Computed values

[r2SCAN] BiAmV2O8 [I-4m2, #119]: average QTAIM atomic volume of Bi = 16.1 Å^3, average QTAIM atomic volume of Am = 16.8 Å^3, average QTAIM atomic volume of V = 7.6 Å^3, average QTAIM atomic volume of O = 15.4 Å^3
[r2SCAN+rVV10] Na3La2UTe6 [C2/m, #12]: ΔE_hull = 1 meV atom⁻¹, cohesive energy E_c = 4.22 eV per atom, crystallographic density D_x = 5.54 g cm⁻³, E_form (SOC) = -1.466 eV per atom
[r2SCAN] BaCu2SiSe4 [P3221, #154]: atomic volume = 24.2 Å3/atom
[HSE06] Rb2CrO4 [Pnma, #62]: ε_∞ = 2.64, index of refraction (n) = 1.63, refractive index anisotropy (Δn) = 0.013, normal-incidence reflectance below the band gap = 0.057, electronic polarizability = 10.9 Å³ per formula unit; vs measured: refractive index 1.71 (orthorhombic, at 589 nm)
[r2SCAN+rVV10 and r2SCAN] ordered Cd0.2Zn0.8Te [P3m1, #156] (remark: signs depend on the cell's orientation): piezoelectric strain constant d15 = -1.5 pC/N, piezoelectric strain constant d22 = 1.2 pC/N, piezoelectric strain constant d31 = -0.1 pC/N, piezoelectric strain constant d33 = -0.6 pC/N
[PET-MAD-S 1.6 (machine-learned potential)] Mg4AlNbO8 [F-43m, #216] (remark: without LO-TO splitting): highest optical phonon frequency at Γ = 842 cm^-1
[r2SCAN] (H3O)BePO4 [Pna21, #33]: electron occupation of the 1s subshell per hydrogen atom = 0.4, DOS-weighted average of E − E_VBM over occupied H 1s states = -8.17 eV, electron occupation of the 3p subshell per phosphorus atom = 1.1, DOS-weighted average of E − E_VBM over occupied P 3p states = -5.13 eV, electron occupation of the 2p subshell per oxygen atom = 5.0, DOS-weighted average of E − E_VBM over occupied O 2p states = -3.31 eV
[r2SCAN] NiSi2P3 [Imm2, #44]: atomic volume = 17.1 Å3/atom
[PBE0] Ca12V7WO32 [P1, #1]: net magnetic moment μ = 0.02 Bohr magnetons per atom
[r2SCAN+rVV10] Bi2TeI [R-3m, #166]: Pugh's ratio B/G = 1.89, longitudinal wave velocity = 2.27 km s⁻¹, transverse acoustic velocity = 1.27 km s⁻¹, average sound velocity = 1.41 km s⁻¹, Debye temperature = 125 K, minimum lattice contribution to the thermal conductivity = 0.24 W/m-K
[rev-vdW-DF2] Sr2Bi2O5 [Pnma]: unit cell dimension a = 14.354 angstrom, length of lattice vector b = 6.204 angstrom, unit-cell parameter c = 7.662 angstrom; vs measured: a = 14.307 Å (powder XRD, on the paper's own axes)
[rVV10] SnTeS4 [C2/m, #12], nanosheet, 2 layers: energy of cleavage = 0.37 J/m2
[r2SCAN] CoS [P63/m, #176]: plasma energy ħω_p = 1.74 eV, r.m.s. Fermi speed = 2.44 ×10⁵ m/s, interconnect figure of merit ρλ = 42.1 ×10⁻¹⁶ Ω m², ħω_p,min = 0.59 eV, largest intraband plasma frequency = 2.91 eV, best-axis ρλ = 15.6 ×10⁻¹⁶ Ω m²
[r2SCAN] breithauptite (NiSb) [P63/mmc], (21-31) surface, no spin: surface energy γ = 1.01 J/m2
[r2SCAN] KV5S8 [Cm, #8]: electron mass 2° off the ab-plane normal = 1.0 m_0, effective mass m_n* for electrons 2° away from the a axis = 2.6 m_0, b-axis electron effective mass = 9.6 m_0
[r2SCAN+rVV10] amorphous Sn76Zn14In10 oxide (remark: a learned potential made the glass): high-frequency dielectric constant ε_∞ = 4.39, static dielectric constant ε_0 = 16.1
[r2SCAN] La4Mg3Fe2 [P2/m, #10]: electronic density of states at the Fermi level N(E_F) = 0.82 per eV per atom
[r2SCANh] K2Au2SnS4 [P-1, #2], on the r2SCAN+rVV10 structure: calculated energy band gap = 2.65 eV; vs measured: band gap 2.78 eV
[r2SCAN+rVV10] K2GeI2Cl2 [I4/mmm, #139]: energy separation between the two highest valence bands = 1.41 eV
[HSE06 with spin-orbit coupling where it matters, at 300 K] AgNbS2 [R3m, #160], carriers: both: conduction-band DOS effective mass from HSE06 = 0.89 m_0, valence-band DOS effective mass m_d* from HSE06 = 0.96 m_0
[r2SCAN] Pb3Zr2TiO9 [P3m1, #156]: ordinary refractive index = 2.452, index of refraction for c-polarized light = 2.368
[r2SCAN with spin–orbit coupling] ordered Ba0.5Ca0.5O [Pnma, #62], hole transport: maximum power factor divided by relaxation time at 300 K = 8.5 ×10¹⁰ W/(m K² s), maximum power factor divided by relaxation time at 600 K = 21 ×10¹⁰ W/(m K² s), maximum power factor divided by relaxation time at 900 K = 28 ×10¹⁰ W/(m K² s)
[r2SCAN] Hf9C6As4 [P-3m1, #164], (0001) surface plane: work function Φ = 5.73 eV
[r2SCAN] CuZnTi(PO4)3 [R3c, #161]: electron density-of-states effective mass = 16 m_0, N_c at 300 K = 1.6e+21 cm⁻³, spacing of the two lowest conduction bands in the spin channel of the CBM = 0.00 eV, effective hole mass = 3.1 m_0, valence band DOS mass = 3.3 m_0, N_v at 300 K = 1.5e+20 cm⁻³
[optB86b-vdW+SOC] NiPd5Ag2 [P2/m, #10], on the lattice of Pd5PtAg2: density of states within about 0.2 eV of the Fermi energy = 1.309 states/eV per atom, maximum atom-resolved spin moment = 0.915 μ_B, magnitude of the largest atomic orbital magnetic moment = 0.126 μ_B
[r2SCAN] La2TeF4 [R-3m, #166]: Pugh's ratio B/G = 2.15, longitudinal wave velocity = 4.83 km s⁻¹, transverse acoustic velocity = 2.59 km s⁻¹, average sound velocity = 2.89 km s⁻¹, Debye temperature = 328 K, minimum lattice contribution to the thermal conductivity = 0.81 W/m-K
[r2SCAN] BaRu2O8 [C2/m, #12]: local magnetic moment on Ru = 0.39 μ_B
[r2SCAN+DMFT at 600 K with a fixed double counting] FeCo2Sn3 [Pmma, #51]: spectral weight on magnetic ions normalised to the total at the poorer edge of the DMFT energy gap, assigned 0 if there is no gap or a broad band sets it = 0.00 %, DMFT lasting moment m averaged over the Fe sites = 1.45 μ_B
[r2SCAN+rVV10] BiAuF8 [P21/m, #11]: electric field gradient V_zz at Bi = 27.8 ×10²¹ V/m², Bi quadrupolar asymmetry parameter η_Q = 0.38, modulus of the bismuth nuclear quadrupole coupling e²Qq/h = 283 MHz, position of the highest-frequency peak in the bismuth NQR spectrum = 46.6 MHz
[HSE06] beta-Ga2O3 [C2/m, #12], H_i-Fe_Ga pair: pairing energy (Fe_Ga (q = +1) + H_i (q = +1) ⇌ (Fe_Ga–H_i) (q = +2), > 0 is attractive) = -0.31 eV, pairing energy (Fe_Ga (q = 0) + H_i (q = +1) ⇌ (Fe_Ga–H_i) (q = +1), > 0 is attractive) = 0.02 eV, pairing energy (Fe_Ga (q = -1) + H_i (q = +1) ⇌ (Fe_Ga–H_i) (q = 0), > 0 is attractive) = 0.70 eV
[r2SCAN+rVV10 with HSE06 band edges] P-4m2 InGaAs2(100) [zincblende (110)] on P63/mmc BN(0001): valence band offset of the film with respect to the substrate = 1.88 eV, conduction band offset of the film with respect to the substrate = -3.08 eV
[HSE06 with spin–orbit coupling] HgGaSbTe [R3m], holes: (S²σ/τ)_max at T = 300 K subject to abs(S) ≥ 100 μV/K = 2.4 ×10¹⁰ W/(m K² s), (S²σ/τ)_max at T = 600 K subject to abs(S) ≥ 100 μV/K = 11 ×10¹⁰ W/(m K² s)